Simulation summary

Formula	Symmetry	Case	Method	Result	lab value
La2ThBe3Si3	P63/mcm	-	r2SCAN+rVV10, quasi-harmonic to first order, at constant pressure, with the electrons' part, if any	r2SCAN isobaric heat capacity at 300 K 196.2 J/(mol K)	-
tetragonal GaW₅Si₂	I4/mcm	-	a learned potential, quasi-harmonic to first order, at constant pressure, on a structure that the potential relaxed and DFT didn't	MLIP-predicted specific heat at constant pressure at 300 K 184.8 J/(mol K)	-
rutile-type IrO₂	-	-	DFT (PBEsol)	minimum optical phonon frequency ω_min at the Γ point (imaginary modes negative) 172.2 cm⁻¹; average linear thermal expansion coefficient at 300 K 2.704 ×10⁻⁶ K⁻¹; Grüneisen γ(300 K) 0.867; isobaric heat capacity Cp at T = 300 K 52.68 J/(mol K); entropy at 298.15 K 49.56 J/(mol K)	linear thermal expansion coefficient = 1.7 10⁻⁶/K (along c, 300 K), heat capacity = 13.36 cal/(mol K) (291 K), standard entropy = 51 J/(mol K) (tetragonal, 298 K)
orthorhombic CoLuC₂	Amm2	-	r2SCAN, quasi-harmonic to first order, at constant pressure, with the electrons' part, if any	r2SCAN isobaric heat capacity at 300 K 75.2 J/(mol K)	-
trigonal Cd₂CaSb₂	P3̄m1	-	DFT (PBEsol)	entropy at 298.15 K 225.80 J/(mol K)	-
tetragonal PbCaTe₂	P4/mmm	-	PET-OMAD-S (machine-learned potential)	average linear thermal expansion coefficient at 300 K 16.98 ×10⁻⁶ K⁻¹; Grüneisen γ(300 K) 1.647; isobaric heat capacity Cp at T = 300 K 100.32 J/(mol K); entropy at 298.15 K 193.80 J/(mol K)	-
ZrOS	P213	-	DFT (PBEsol)	minimum optical phonon frequency ω_min at the Γ point (imaginary modes negative) 137.5 cm⁻¹; average linear thermal expansion coefficient at 300 K 5.323 ×10⁻⁶ K⁻¹; Grüneisen γ(300 K) 1.027; isobaric heat capacity Cp at T = 300 K 62.10 J/(mol K); entropy at 298.15 K 64.17 J/(mol K)	-
Be3ZnSe4	P-43m	-	DFT (PBEsol)	average linear thermal expansion coefficient at 300 K 7.121 ×10⁻⁶ K⁻¹; Grüneisen γ(300 K) 0.854; isobaric heat capacity Cp at T = 300 K 168.00 J/(mol K); entropy at 298.15 K 201.84 J/(mol K)	-
tetragonal Mo₂Ti	I4/mmm	-	DFT (PBEsol)	entropy at 298.15 K 83.55 J/(mol K)	-
zinc-blende CdSe	F4̄3m	-	PET-OMAD-S (machine-learned potential)	average linear thermal expansion coefficient at 300 K 3.169 ×10⁻⁶ K⁻¹; Grüneisen γ(300 K) 0.343; isobaric heat capacity Cp at T = 300 K 48.20 J/(mol K); entropy at 298.15 K 86.52 J/(mol K)	CdSe (P63mc): linear thermal expansion coefficient = 3.8 10⁻⁶/K (300 K), standard entropy = 80.3 J/(mol K) (298 K); CdSe (wurtzite, P63mc): heat capacity = 48.8 J/(mol K) (298 K)
hexagonal Nb₂GeB₂	P6̄m2	element: Ge	a learned potential, harmonic, at constant volume, on a structure that the potential relaxed and DFT didn't	harmonic heat capacity at 298 K by a learned potential 94.5 J/(mol K)	-
hcp Re	-	at 4 GPa	DFT (PBEsol)	minimum optical phonon frequency ω_min at the Γ point (imaginary modes negative) 91.49 cm⁻¹; average linear thermal expansion coefficient at 300 K 5.203 ×10⁻⁶ K⁻¹; CTE perpendicular to c at 300 K 5.619 ×10⁻⁶ K⁻¹; CTE ∥ c at 300 K 4.373 ×10⁻⁶ K⁻¹; Grüneisen γ(300 K) 2.320; isobaric heat capacity Cp at T = 300 K 24.75 J/(mol K)	Re (P63/mmc) at ambient pressure: linear thermal expansion coefficient = 6.25 10⁻⁶/K (along c, 293 to 1200 K), Grüneisen parameter = 2.44, heat capacity = 24.9 J/(mol K) (300 K); Re (hcp (A3), P63/mmc) at ambient pressure: linear thermal expansion coefficient = 6.7 10⁻⁶/K (in the basal plane, 293 to 773 K); Re (hcp, P63/mmc) at ambient pressure: linear thermal expansion coefficient = 6.6 10⁻⁶/K (average over directions)
orthorhombic MgCaGe	Pnma	element: Ge	a learned potential, harmonic, at constant volume, on a structure that the potential relaxed and DFT didn't	harmonic heat capacity at 298 K by a learned potential 70.2 J/(mol K)	-
Mo2P3	P-6m2	-	a learned potential, quasi-harmonic to first order, at constant pressure, on a structure that the potential relaxed and DFT didn't	MLIP-predicted specific heat at constant pressure at 300 K 104.0 J/(mol K)	-
cubic AlPdLi₂	F4̄3m	-	DFT (PBEsol)	minimum optical phonon frequency ω_min at the Γ point (imaginary modes negative) 204.7 cm⁻¹; average linear thermal expansion coefficient at 300 K 16.91 ×10⁻⁶ K⁻¹; Grüneisen γ(300 K) 1.451; isobaric heat capacity Cp at T = 300 K 88.36 J/(mol K); entropy at 298.15 K 99.36 J/(mol K)	-
NaNCO	R3m	-	DFT (PBEsol)	entropy at 298.15 K 95.44 J/(mol K)	standard entropy = 96.64 J/(mol K) (298.15 K, critically evaluated thermochemical data)
cubic KF	Fm3̄m	-	DFT (PBEsol)	average linear thermal expansion coefficient at 300 K 33.41 ×10⁻⁶ K⁻¹; Grüneisen γ(300 K) 1.617; isobaric heat capacity Cp at T = 300 K 49.52 J/(mol K); entropy at 298.15 K 66.66 J/(mol K)	linear thermal expansion coefficient = 31.4 10⁻⁶/K (cubic), Grüneisen parameter = 1.52 (295 K, quoted experimental value), heat capacity = 49.04 J/(mol K) (298 K), standard entropy = 66.57 J/(mol K) (298 K)
monoclinic TaLaO₄	P2₁/c	-	r2SCAN, harmonic, at constant volume	CV(298 K) from r2SCAN harmonic phonons 117.6 J/(mol K)	-
Al	Fm-3m	-	DFT (PBEsol)	average linear thermal expansion coefficient at 300 K 19.05 ×10⁻⁶ K⁻¹; Grüneisen γ(300 K) 2.009; isobaric heat capacity Cp at T = 300 K 23.77 J/(mol K); entropy at 298.15 K 26.80 J/(mol K)	linear thermal expansion coefficient = 23 10⁻⁶/K (293 K, selected literature value), Grüneisen parameter = 2.1 (from cV/beta extrapolated to 0 K), heat capacity = 24.2 J/(mol K) (fcc, 273 to 373 K), standard entropy = 28.83 J/(mol K) (298.15 K)
orthorhombic Mn₂ThB₆	Immm	-	PBEsol, quasi-harmonic to first order, at constant pressure, with the electrons' part, if any	PBEsol specific heat at constant pressure at 300 K 147.6 J/(mol K)	-
Heusler SnPd₂Y	-	-	PET-OMAD-S (machine-learned potential)	minimum optical phonon frequency ω_min at the Γ point (imaginary modes negative) 69.64 cm⁻¹; average linear thermal expansion coefficient at 300 K 20.28 ×10⁻⁶ K⁻¹; Grüneisen γ(300 K) 3.256; isobaric heat capacity Cp at T = 300 K 103.04 J/(mol K); entropy at 298.15 K 182.20 J/(mol K)	-
tetragonal ThSbAs	I4/mmm	-	PBEsol, harmonic, at constant volume	vibrational heat capacity at 298 K from PBEsol harmonic phonon calculations 72.6 J/(mol K)	-
perovskite-type Sc₃BIn	-	-	DFT (PBEsol)	minimum optical phonon frequency ω_min at the Γ point (imaginary modes negative) 116.7 cm⁻¹; average linear thermal expansion coefficient at 300 K 9.055 ×10⁻⁶ K⁻¹; Grüneisen γ(300 K) 1.183; isobaric heat capacity Cp at T = 300 K 114.85 J/(mol K); entropy at 298.15 K 153.35 J/(mol K)	-
cubic Ru₂Th	Fd3̄m	-	PET-MAD, harmonic, at constant volume, on a structure that the potential relaxed and DFT didn't	harmonic heat capacity at 298 K by a learned potential 72.9 J/(mol K)	-